Task: estimate the DFT-r2SCAN result for Ir2CuB (P63/mmc).
Answer: average volume per atom 11.9 Å3/atom

Task: estimate the the Bethe-Salpeter equation (on r2SCAN's bands) result for TlH2PO4 (P-1).
Answer: S1 exciton binding energy (BSE) 0.888 eV, singlet–triplet energy gap ΔEST 540.2 meV, first bright exciton's oscillator strength in its most strongly absorbed polarisation 7.5 per nm³, total oscillator strength f_tot of the first bright exciton 2.49 per nm³, energy spacing from the lowest singlet exciton (S1) to the first nondark one 215 meV and first bright exciton energy above S1 215 meV

Task: estimate the DFT-PBEsol result for the (110) surface of PuTe (Fm-3m) (4.3 Å film).
Answer: magnetic moment per atom 3.00 μB per atom

Task: estimate the LDA+SOC result for Mg2ScN (No. 166).
Answer: calculated energy gap 0.00 eV

Q: What does DFT-r2SCAN give for UZrN2 (No. 166)?
A: The average volume per atom is 13.3 Å3/atom.

Task: estimate the DFT-r2SCAN result for NaAgTcCl6 (No. 163).
Answer: Weiss temperature θW -22 K

Q: What does r2SCAN+U give for MgFeCr4O8 (No. 8)?
A: The bulk-to-shear modulus ratio is 2.64, the longitudinal wave velocity is 7.79 km/s, the shear sound velocity is 3.91 km/s, the vm is 4.39 km/s, the Debye temp. is 597 K and the κL,min is 1.8 W/mK.

Q: What does DFT-HSE06 give for Cs3Mn3V4O16 (P-1)?
A: The calculated direct band gap is 2.45 eV.

Task: estimate the DFT-HSE06 result for LiBO2 (lithium metaborate) (No. 36).
Answer: calculated energy gap 7.04 eV
Experimentally, LiBO2 (P21/c) has an optical gap of 7.56 eV (vacuum-UV transmission cutoff).

Task: estimate the DFT-HSE06 result for KMnAs2O7 (No. 2).
Answer: magnitude of the largest Mn magnetic moment within atomic spheres 3.35 Bohr magnetons

Task: estimate the DFT-r2SCAN result for the (11-22) surface of Li2CaAu3 (P63/mmc).
Answer: E_surf 0.84 J m⁻²

Q: What does DFT-r2SCAN give for SrY2O4 (strontium yttrium oxide) (No. 63)?
A: The average on-site force constant of Sr is 126 N/m, the average on-site force constant of Y is 240 N/m and the average on-site force constant of O is 140 N/m.

Q: What does r2SCAN+rVV10 give for Sn4Bi (No. 166)?
A: The principal EFG component Vzz at the Bi site is -6.27 ×10²¹ V/m², the EFG asymmetry (Bi) is 0.00, the absolute value of the nuclear quadrupole coupling constant of bismuth is 64.0 MHz and the highest nuclear quadrupole resonance frequency of bismuth is 10.7 MHz.

Q: What does DFT-r2SCAN give for ordered YSe0.8S0.2 (No. 139)?
A: The nearest-neighbour bond length d(Y–S) is 2.69 Å and the nearest-neighbour bond length d(Y–Se) is 2.86 Å.

Task: estimate the r2SCAN+rVV10 result for BaY2Te4 (No. 63).
Answer: a-axis electron effective mass 0.24 mₑ, electron effective mass along b 0.60 mₑ and electron effective mass along [001] 0.96 mₑ

Q: What does DFT-HSE06 give for the (20-1) surface of BaCu2F8 (C2) (ending in F over F and Cu, from the bulk band edges)?
A: The surface electron affinity is 7.00 eV.

Q: What does r2SCAN+U give for Ca2MnTaO6 (No. 14)?
A: The nearest-neighbour bond length d(Mn–O) is 1.90 Å, the nearest-neighbour bond length d(Ta–O) is 1.97 Å and the nearest-neighbour bond length d(Ca–O) is 2.34 Å.

Q: What does DFT-r2SCAN give for YMg2Zn (No. 63)?
A: The C11 is 62.2 GPa, the C12 is 44.6 GPa, the C13 is 52.7 GPa, the C22 is 93.1 GPa, the C23 is 25.3 GPa and the C33 is 74.9 GPa.

Task: estimate the r2SCAN+U result for KCr2TiO8 (No. 12).
Answer: Js 0.063 T and spin polarisation at the Fermi level 100 %

Task: estimate the DFT-r2SCAN result for Mg3HfRh4 (No. 123).
Answer: absorption cross section per particle volume (C_abs/V) for a small sphere immersed in water, 400 to 700 nm 19 μm²/μm³ and absorption cross section per particle volume (C_abs/V) for a small sphere immersed in water, 700 to 1350 nm 6.1 μm²/μm³

Q: What does DFT-r2SCAN give for Y3Mg2Zn2 (No. 12)?
A: The shear modulus is 26.5 GPa, the Young's modulus of elasticity is 67.8 GPa, the Poisson's coefficient ν is 0.28, the ρ is 4.41 g/cm^3, the bulk modulus under hydrostatic loading is 51.3 GPa and the A^U is 0.96.

Task: estimate the r2SCAN+rVV10 result for K2NpO2Cl4 (No. 12).
Answer: average electron effective mass 6.40 mₑ

Q: What does r2SCAN+rVV10 with HSE06 band edges give for a film of PrMg(111) on La4Ti3O12(0001) (remark: this method failed a lab check: a barrier's change between two metals on one substrate; 4f levels left out)?
A: The n-type Schottky barrier is 0.305 eV and the p-type Schottky barrier is 4.19 eV.

Task: estimate the r2SCAN+rVV10 result for Ag2ZnI4 (silver tetraiodozincate) (No. 31).
Answer: calculated energy gap 2.52 eV

Task: estimate the DFT-r2SCAN result for NbN (niobium mononitride) (No. 109) (remark: signs depend on the cell's orientation).
Answer: lattice contribution to the linear electro-optic coefficient r51 -0.09 pm/V, lattice contribution to the linear electro-optic coefficient r13 -0.13 pm/V and lattice contribution to the linear electro-optic coefficient r33 -0.29 pm/V

Q: What does DFT-r2SCAN give for La2MgO2Se2 (No. 115)?
A: The shear modulus is 37.6 GPa, the Young's modulus of elasticity is 95.3 GPa, the Poisson's coefficient ν is 0.27, the ρ is 5.34 g/cm^3, the bulk modulus under hydrostatic loading is 67.4 GPa and the A^U is 0.30.

Q: What does WC give for Cd4SrO5 (I4/m)?
A: The lowest optical phonon frequency at Γ (imaginary shown as negative) is 115.3 cm⁻¹.

Q: What does r2SCAN+D4 give for ordered GeTe0.125Se0.875 (No. 2)?
A: The E_exf per unit area is 25.8 meV/Å².

Task: estimate the r2SCAN+rVV10 result for NH4NiWSe4 (No. 1).
Answer: mean Bader atomic volume of nitrogen 15.5 Å3, mean Bader atomic volume of hydrogen 3.3 Å3, mean Bader atomic volume of nickel 13.6 Å3, mean Bader atomic volume of tungsten 16.6 Å3 and mean Bader atomic volume of selenium 32.3 Å3

Q: What does DFT-r2SCAN give for CaRhIn4 (No. 51)?
A: The SC transition temperature (mu star = 0.10) is 0.00 K and the SC transition temperature (mu star = 0.16) is 0.00 K.

Q: What does r2SCAN+rVV10 with HSE06 band edges give for a film of YNi2(111) on Ag2BaS2(0001) (remark: this method failed a lab check: a barrier's change between two metals on one substrate)?
A: The n-type Schottky barrier is -0.0522 eV and the p-type Schottky barrier is 2.04 eV.

Task: estimate the HISS result for Ca3Sr3As4P2 (No. 189).
Answer: average volume per atom 27.7 Å3/atom